RbIO3 (space group Pmn21) by r2SCAN => average volume per atom 18.7 Å^3/atom; vs measured: RbIO3 (Pm-3m): volume 18.47 Å³/atom (diffraction)
NbS2 (niobium disulfide) (space group No. 187) by r2SCAN+rVV10 => average volume per atom 19.6 Å^3/atom
ordered Sn0.375Ge0.625 (space group No. 8), +3% biaxial strain in the (001) plane by GFN1-xTB (tight binding) => average volume per atom 27.8 Å^3/atom
LiLu4MgPt4Bi5 (space group No. 156) by r2SCAN => average volume per atom 24.7 Å^3/atom
SO3 (sulfur trioxide) (space group No. 114), at 2 GPa by r2SCAN+D3(BJ) => average volume per atom 12.0 Å^3/atom; vs measured: SO3 (Pna21) at ambient pressure: volume 14.49 Å³/atom (diffraction)
MnHfBr6 (space group No. 148) by r2SCAN => average volume per atom 28.9 Å^3/atom
Ca2ZrS2Se2 (space group No. 139), at 1 GPa by PBEsol => average volume per atom 24.7 Å^3/atom
HgAsBr (space group P21/m) by r2SCAN+rVV10 => average volume per atom 30.0 Å^3/atom
Tl4PbTe3 (space group No. 140) by PBE => average volume per atom 34.0 Å^3/atom; vs measured: volume 31.96 Å³/atom (diffraction)
tavorite-type lithium nickel fluorosulfate by r2SCAN+U => average volume per atom 10.8 Å^3/atom
Zn2SnSe4 (space group I-42m) by LDA => average volume per atom 24.1 Å^3/atom
CdI2-type titanium dichloride by AM05 (remark: it relaxed far from the starting structure) => average volume per atom 28.6 Å^3/atom
Ce2RhSi3 (space group P6/mmm) by r2SCAN => average volume per atom 20.6 Å^3/atom; vs measured: Ce2RhSi3 (P-62c): volume 20.79 Å³/atom (diffraction)
Sr2Pt3AgGa4 (space group No. 115) by r2SCAN => average volume per atom 20.2 Å^3/atom
CaHgO2 (space group R-3m), +4.5% uniaxial strain along [11-20] by r2SCAN => average volume per atom 17.9 Å^3/atom
RbLiCuAs (space group No. 11), +3% biaxial strain in the (001) plane by HSE06 => average volume per atom 26.8 Å^3/atom
KBaI2Br (space group Pmmm), at 1.5 GPa, started as P21/m by BLYP+D3 => average volume per atom 40.6 Å^3/atom
YAl3Se6 (space group P1) by r2SCAN+rVV10 => average volume per atom 25.9 Å^3/atom
Mo2HfPtSe8 (space group No. 10), at 2 GPa by r2SCAN+rVV10 => average volume per atom 21.2 Å^3/atom
PtS (space group P42/mmc) by vdW-DF2 => average volume per atom 20.8 Å^3/atom; vs measured: volume 18.36 Å³/atom (diffraction)
BaAg4Sb2 (space group No. 136) by r2SCAN => average volume per atom 24.3 Å^3/atom
Cu6SnMoS8 (space group F-43m) by MACE-MPA-0 (machine-learned potential) => average volume per atom 20.1 Å^3/atom
Co2NiSi3P6 (space group No. 5), +1.2% biaxial strain in the (010) plane by SevenNet-0 (machine-learned potential) (remark: doubtful: it relaxed to a cell whose proportions differ from the given one's by over 8%) => average volume per atom 16.3 Å^3/atom
TlPmSiS4 (space group No. 11) by r2SCAN+rVV10 => average volume per atom 24.6 Å^3/atom
CoInSn (space group No. 127), 1 + 1 superlattice by HSE06 => average volume per atom 18.1 Å^3/atom
TeSe (space group No. 225) by PET-OMAD-S (machine-learned potential) => average volume per atom 26.1 Å^3/atom
LaTh2PuS4 (space group P2/m) by r2SCAN => average volume per atom 23.7 Å^3/atom
InGa7Te2Se6 (space group P3m1), at 4 GPa by r2SCAN+D3(BJ) => average volume per atom 24.1 Å^3/atom
Ag3In2GaTe6 (space group No. 5) by r2SCAN => average volume per atom 32.9 Å^3/atom
AgInS2 (silver indium sulfide) (space group No. 31) by r2SCAN+rVV10 => average volume per atom 24.5 Å^3/atom; vs measured: AgInS2 (R-3m): volume 19.76 Å³/atom (diffraction)
ordered Mg0.5Zn0.5O (space group No. 166) by PET-MAD-S 1.6 (machine-learned potential) => average volume per atom 9.5 Å^3/atom
CaCdSi (space group No. 129) by r2SCAN+D3(BJ) => average volume per atom 22.7 Å^3/atom